DFT results

compound, symmetry, system, lab value, theory, remark, result
CoGaAl2, "Cmcm, no. 63", "(010) facet, terminated by Ga over 2 Al", -, r2SCAN meta-GGA, -, isotropic part of the surface stress tensor (positive for tension) 3.0 N/m
Na4SrBr6, Cmcm, -, -, HSE06 hybrid DFT, -, calculated VBM–CBM gap 5.4 eV
Sr2RhPtSi2, "P-4m2, no. 115", -, -, SevenNet-l3i5 (machine-learned potential), doubtful: it relaxed to a cell whose proportions differ from the given one's by over 8%, mean atomic volume 25 Å3/atom
BaLa5Te6, "C2/m, no. 12", -, -, r2SCAN+rVV10, -, Ba-5d N(E_F) per eV per Ba atom 0.49; La-5d N(E_F) per eV per La atom 0.96; La-4f N(E_F) per eV per La atom 0.22; Te-5s N(E_F) per eV per Te atom 0.004; Te-5p N(E_F) per eV per Te atom 0.065
Mg3VO4, Pm-3m, -, -, r2SCAN+U, -, calculated VBM–CBM gap 2.2 eV
Ba2Mg2SeS3, "Pmm2, no. 25", -, -, HSE06 hybrid DFT, -, calculated VBM–CBM gap 3.1 eV
CaIr2O6, "P-31m, no. 162", -, -, DFT-LDA, doubtful: it includes the strain energy of another functional's geometry, formation energy per atom -1.6 eV atom⁻¹
Ca2Au7Al12, P-3, -, -, r2SCAN meta-GGA, -, DOS at the Fermi level 0.34 per eV per atom
SrMgIr, "Pnma, no. 62", -, -, r2SCAN meta-GGA, -, real part of the relative permittivity at 633 nm 0.34; imaginary relative permittivity (2nk) at 633 nm 17
RhSi3P3, "P21, no. 4", -, -, r2SCAN meta-GGA, signs depend on the cell's orientation, r22^el -0.89 pm/V; r41^el -0.42 pm/V; r63^el -0.44 pm/V; r52^el -0.42 pm/V; r12^el 0.08 pm/V; r32^el 0.09 pm/V
AuCuIn2O2Se2, "P-4m2, no. 115", at the lattice parameters of AuCuBi2O2Se2, -, HSE06 hybrid DFT, -, density of states within about 0.2 eV of the Fermi energy 0.128 states/eV per atom
BiFeVO5, P-1, -, -, r2SCAN+U, -, CBM effective mass 4.60 m_e
kiddcreekite (Cu6SnWS8), -, -, "density 4.934 g/cm³ (kiddcreekite, cubic, calculated from X-ray cell)", r2SCAN meta-GGA, -, energy above the hull (EAH) 0.0 meV atom⁻¹; cohesive energy E_c 4.13 eV atom⁻¹; density 4.95 g cm⁻³; ΔE_f with SOC -0.486 eV atom⁻¹
CoRhAs2, "P21/m, no. 11", -, -, r2SCAN meta-GGA, -, slope of ln(magnetic moment) vs. ln(volume) 2.29; incompressibility K 162 GPa
Li6MnV3(PO4)6, "P1, no. 1", -, -, r2SCAN+U, -, J_s 0.26 T
DyAgSi, "P-62m, no. 189", -, -, r2SCAN meta-GGA, -, ρλ figure of merit along the worst transport axis 123 ×10⁻¹⁶ Ω m²
Ca2YTcO6, "P21/c, no. 14", -, -, r2SCAN meta-GGA, -, energy above the hull (EAH) 25 meV atom⁻¹; cohesive energy E_c 6.03 eV atom⁻¹; density 4.71 g cm⁻³
AgHg2BSe4, I-4, -0.8% biaxial strain in the (001) plane, -, r2SCAN meta-GGA, -, strain energy 0.572 meV atom⁻¹; average in-plane stress (tensile positive) -0.480 GPa
Bi2GeO5, Cmc21, -1.2% uniaxial strain along [010], "Bi2GeO5 (Cmc21): a = 15.667, b = 5.493, c = 5.376 Å (diffraction, on the paper's own axes)", r2SCAN meta-GGA, -, lattice constant a 15.82 Å; lattice parameter b 5.455 Å; c-axis lattice parameter 5.402 Å; density 8.128 g cm⁻³; avg. NN distance r_NN 1.962 Å; minimum distance from O to its nearest neighbors 1.734 Å
"Si1−xGex (x = 0.125)/Si0.71875Ge0.15625Sn0.125 heterojunction, (110) orientation, at the in-plane lattice constant of Si0.21875Ge0.78125", -, -, -, HSE06 with spin–orbit coupling, -, conduction-band offset (second layer minus the first layer) 0.0902 eV; valence-band offset (first layer minus the second layer) -0.168 eV; calculated bandgap of the first layer 0.893 eV; calculated bandgap of the second layer 0.815 eV
FeGeOS, "P212121, no. 19", -, -, HSE06 hybrid DFT, -, calculated VBM–CBM gap 2.2 eV
In2GeS4, "Pnma, no. 62", As-for-Ge substitution (As_Ge), -, r2SCAN with HSE06 band edges, -, (0/+1) level relative to the valence band maximum 1.16 eV; (0/+1) level's depth below the conduction band minimum 0.14 eV
Cu2TlAlTe4, "I-42m, no. 121", -, -, PET-OMAD-S+D3(BJ) (machine-learned potential), -, bulk modulus K 55 GPa
Nb6Mn6Ge4BSb, "P-62m, no. 189", "double counting: fixed, bands: r2scan, kelvin: 600", -, "r2SCAN+DMFT at 600 K with a fixed double counting, paramagnetic", -, paramagnetic DMFT band gap 0.0 eV; maximum single-axis long-lived local moment of the paramagnetic phase from DMFT 0.93 μ_B; largest unscreened (instantaneous) local moment along one axis within DMFT 2.22 μ_B
amorphous Ge28As25Se26S21, -, -, -, r2SCAN meta-GGA, a learned potential made the glass, ε_s 12.867
K3Sr2AmO6, "C2/m, no. 12", -, -, r2SCAN meta-GGA, -, shortest Am–O bond length 2.17 Å; shortest Sr–O bond length 2.53 Å; shortest K–O bond length 2.72 Å
C18H14Cl2N2O2, P-1, -, -, HSE06 hybrid DFT, -, calculated smallest direct gap 4.23 eV; bandgap calculated with spin–orbit coupling (SOC) 4.20 eV
SrIr6In12, "R-3m, no. 166", -, -, r2SCAN meta-GGA, -, EFG tensor eigenvalue V_zz for Sr -2.17 ×10²¹ V/m²; (V_xx − V_yy)/V_zz at the Sr site 0.00; magnitude of e²qQ/h at the Sr site 16.0 MHz; frequency of the uppermost Sr NQR line 2.66 MHz
MnPd14In, P4/mmm, -, -, r2SCAN meta-GGA, -, mean net atomic charge of Mn from Bader analysis 0.98 e; mean net atomic charge of Pd from Bader analysis -0.13 e; mean net atomic charge of In from Bader analysis 0.89 e
WO3 (tungsten(VI) oxide), "P4/nmm, no. 129", applied [100]–[001] shear of +2.25%, "unstrained WO3 (P21/c): electron mass 0.9 m_e (298 K, approximate value)", DFT (PBEsol), doubtful, CBM effective mass 0.24 m_e
cadmium tin phosphide chalcopyrite, -, -, -, a fit to the RPA's screening (on r2SCAN's bands), -, inverse screening radius 1.20 Å⁻¹
CaZrBi2, "R-3m, no. 166", "+2.4% [1-100] uniaxial strain, lateral dimensions fixed", -, DFT (PBEsol), -, wavenumber of the lowest-lying optical phonon at the Brillouin zone centre (negative if imaginary) 83.08 cm⁻¹